crystal; space group; system; functional; remark; result; observed
HfBa₂SeS₃; Immm; -; r2SCAN+rVV10 and r2SCAN; -; "electron Frohlich coupling 1.78; electron polaron binding 51 meV; electron polaron mass 0.46 m_e; hole Frohlich coupling 3.08; hole polaron binding 87 meV; hole polaron mass 2.1 m_e"; -
wurtzite aluminum nitride; -; substitutional Ge impurity at the Al site adjacent to a substitutional Mg impurity at the Al site; PBE0; -; "transition level above valence band (+1/0) 0.58 eV; transition level above valence band (0/-2) 5.58 eV"; -
Al₄GaSb₅; Imm2; antisite Sb on the Al sublattice, 4d site at (0, 0.4, 0.0), at the chemical potential limit giving the lowest defect formation energy; r2SCAN+rVV10 with HSE06 band edges; -; formation energy with Fermi level in mid gap 1.58 eV; -
Al₃In₂P₄As; R3m; -; LDA; -; calculated smallest direct gap 0.965 eV; -
Eu2Mo3O12; C2/c; -; r2SCAN shifted to the HSE06 gap; -; "onset of direct absorption at 1 per μm 3.14 eV; calculated onset above band gap 0.01 eV; onset of direct absorption at 10 per μm 3.20 eV; direct absorption at 589 nm 0.00 per μm; efficiency of an ideal solar cell 0.5 μm thick by direct absorption 3.2 %"; -
Pd₃Nb; P6₃/mmc; -; r2SCAN+SOC; -; volume 15.3 Å³/atom; Pd3Nb (I4/mmm): volume = 14.90 Å³/atom (diffraction)
La₅SbS₄; I4/mmm; -; r2SCAN+rVV10; -; "interband ε2 (3 eV) 3.6; interband ε2 (5 eV) 5.4"; -
FeMnP₂; Pmc2₁; -; r²SCAN; -; "mean Bader basin volume (Mn) 9.3 Å³; mean Bader basin volume (Fe) 9.5 Å³; mean Bader basin volume (P) 14.3 Å³"; -
AuCu3-type Tl₃Tb; -; -; r²SCAN; -; "plasma frequency 6.40 eV; rms Fermi velocity 9.46 ×10⁵ m/s; resistivity times mean free path 12.2 ×10⁻¹⁶ Ω m²"; -
RhNaRb₂I₄Br₂; C2/m; -; r²SCAN; -; "mean electronic relative permittivity 3.651; long-wavelength refractive index (mean over directions) 1.911"; -
PrB₆ (praseodymium hexaboride); Pm3̄m; -; r²SCAN; -; volume 10.1 Å³/atom; volume = 10.00 Å³/atom (diffraction)
Ca3MgSi2O8; P21/c; -; r²SCAN; -; "shear modulus 55.7 GPa; Young's modulus 143 GPa; Poisson ratio 0.28; density 3.33 g/cm³; hydrostatic bulk modulus 107 GPa; universal anisotropy index 1.3"; density = 3.33 g/cm³ (merwinite)
In₂MgN₂; R3̄m; -; r²SCAN; -; "rms displacement along one axis at 0 K (Mg) 0.056 Å; rms displacement along one axis at 0 K (In) 0.034 Å; rms displacement along one axis at 0 K (N) 0.055 Å"; -
GaMg₂Ca₃; Cmmm; -; r²SCAN; -; "permittivity at 633 nm (ε1) -6.8; permittivity at 633 nm (ε2) 12"; -
IrRhY₂; P4/mmm; -; r²SCAN; -; "reflectance (450 nm) 31 %; reflectance (550 nm) 52 %; reflectance (633 nm) 63 %; reflectance (650 nm) 64 %"; -
GaIr₂LaGe; P4/nmm; -; r²SCAN; -; states at Fermi level with spin-orbit coupling 0.57 per eV per atom; -
Sr₃(BO₃)₂ (strontium orthoborate); R3̄c; -; HSE; -; volume 13.6 Å³/atom; volume = 13.48 Å³/atom (diffraction)
wolframite InTaO4; P2/c; In on Ta's site; HSE; -; "transition level above valence band (0/-1) 1.19 eV; transition level below conduction band (0/-1) 4.11 eV; transition level above valence band (-1/-2) 1.46 eV; transition level below conduction band (-1/-2) 3.84 eV"; -
Ga₃In₃P₄As₂; C222; 2:2 superlattice; r²SCAN; -; volume 23.7 Å³/atom; -
GaScInN3; P2/m; -; GGA-PBEsol; -; lowest optical phonon at the zone centre (negative if imaginary) -138.5 cm⁻¹; -
Ca₂SeAt₂; R3̄m; -; r2SCAN+rVV10; -; "energy above hull 22 meV/atom; density 5.46 g/cm³; formation energy with spin-orbit coupling -1.772 eV/atom"; -
RhScH₆; R3̄m; -; PET-OMat-S (machine-learned potential); without LO-TO splitting; highest zone-center phonon frequency 2001 cm-1; -
InAu₄La; F4̄3m; -; HSE; -; bulk modulus 105 GPa; -
melt-quenched amorphous Ge₃₅Te₁₇Se₄₈; -; -; r2SCAN+rVV10; a learned potential made the glass; "mean Born charge (Ge) 2.34 e; mean Born charge (Se) -1.47 e; mean Born charge (Te) -0.65 e"; -
Fe₃Ta₂Sc; P4/mmm; -; r²SCAN; -; bulk modulus 160 GPa; -
Cd₂PbF₆; C2/m; -; HSE; -; "calculated least direct gap 5.60 eV; calculated band gap with spin-orbit coupling 4.43 eV; calculated least direct gap with spin-orbit coupling 5.50 eV"; -
PuIn₃Cl₆; P2₁/c; -; r2SCAN+U; -; "electrons per atom (filled shells, Cl 3p) 5.4; band centre from the valence band top (filled shells, Cl 3p) -2.91 eV"; -
NbRuTe; R-3m; -; r2SCAN+rVV10; -; states at the Fermi level 0.62 per eV per atom; -
In₂IrLa₆; P6̄2m; -; r²SCAN; -; calculated band gap 0.00 eV; -
Zn₀.₆₂₅Mg₀.₃₇₅S₀.₅₆₂₅Se₀.₄₃₇₅/GaAs interface on GaAs(110); -; -; HSE06 + SOC; this method failed a lab check: barrier for electrons; electron barrier from the first layer into the second -0.128 eV; -
CuTaTi; P4/nmm; -; MS0; doubtful: it includes the strain energy of another functional's geometry; formation energy -0.09 eV/atom; -
β-silver metavanadate; Cm; substitutional F impurity at the O site, Wyckoff site 2a, x = 0.29, y = 0, z = 0.62; r2SCAN with HSE06 band edges; further charges may be stable; "transition level above valence band (+1/0) 1.60 eV; transition level below conduction band (+1/0) 1.25 eV"; -